## trimanganese dinitride (I4/mmm, No. 139), silver substituting for manganese (Ag_Mn) (5-fold site), 1 in every 24 substituted
DFT (PBEsol) results
lattice constant a: 2.848 Å
lattice constant c: 11.55 Å
mean distance from the doped site to its 5 nearest neighbours: 2.346 Å
change in volume per atom: 2.142 %

## α-sodium tetrathiophosphate
optB88-vdW results
lattice constant a: 6.924 Å
lattice constant c: 7.069 Å
experiment: a = 6.954, c = 7.088 Å (298 K, powder XRD)

## Hf4Zr3C3N4 (Cm), P substituting for C (site 2 of 3), 1 in 9
DFT (r2SCAN) results
lattice constant a: 5.683 Å
lattice constant b: 3.279 Å
lattice constant c: 18.81 Å
mean distance from the doped site to its 6 nearest neighbours: 2.476 Å
change in volume per atom: 2.034 %

## Al3 Zn3 Zr2 (Pmmm, No. 47), ε_biax = +0.75% in the (100) plane
DFT (r2SCAN) results
lattice constant a: 4.033 Å
lattice constant b: 4.107 Å
lattice constant c: 8.105 Å
density: 5.684 g/cm³
mean distance to the nearest neighbour: 2.853 Å
shortest distance from Zn to its first shell of neighbours: 2.846 Å

## Br3 In1 Mg1 (Pnma, No. 62), tellurium substituting for bromine (Te_Br) (1-fold site), Te doping level: 4.17%
DFT (r2SCAN) results
lattice constant a: 9.707 Å
lattice constant b: 3.915 Å
lattice constant c: 15.56 Å
mean distance from the doped site to its nearest neighbour: 2.910 Å
change in volume per atom: 0.778 %

## Cd1 Ga2 (I4/mmm, No. 139)
DFT (r2SCAN) results
remark: doubtful: the k-mesh, or the interpolation on it, may be too coarse
lattice constant a: 3.083 Å
lattice constant c: 12.21 Å

## lithium aluminum diselenide (I-42d, No. 122)
hybrid DFT (HSE06) results
lattice constant a: 5.867 Å
lattice constant c: 10.78 Å
density: 3.435 g/cm³
mean distance to the nearest neighbour: 2.436 Å
shortest distance between two atoms: 2.395 Å

## Cd1 Cu2 O4 (I4_1/a, No. 88)
DFT (r2SCAN) results
lattice constant a: 5.662 Å
lattice constant c: 9.389 Å
density: 6.698 g/cm³
mean distance to the nearest neighbour: 1.914 Å

## wolframite InTaO4 (P2/c)
SCAN results
lattice constant a: 4.832 Å
lattice constant b: 5.787 Å
lattice constant c: 5.148 Å
cell angle β: 91.25 degrees
experiment: a = 4.826, b = 5.775, c = 5.155 Å (wolframite, powder XRD, on the paper's own axes)

## Co7Ag (P-6m2), +1.2% uniaxial strain along [11-20]
DFT (PBEsol) results
lattice constant a: 5.045 Å
lattice constant c: 4.029 Å
density: 9.650 g/cm³
mean distance to the nearest neighbour: 2.446 Å
shortest distance from Ag to its first shell of neighbours: 2.519 Å
longest distance from Ag to its first shell of neighbours: 2.554 Å

## Ca1 Cd4 Sr5 (P4/mmm, No. 123), ε_biax = -1% in the (001) plane
DFT (r2SCAN) results
lattice constant a: 4.012 Å
lattice constant c: 22.18 Å
density: 4.315 g/cm³
mean distance to the nearest neighbour: 3.520 Å
shortest distance from Ca to its first shell of neighbours: 4.012 Å
longest distance from Ca to its first shell of neighbours: 4.156 Å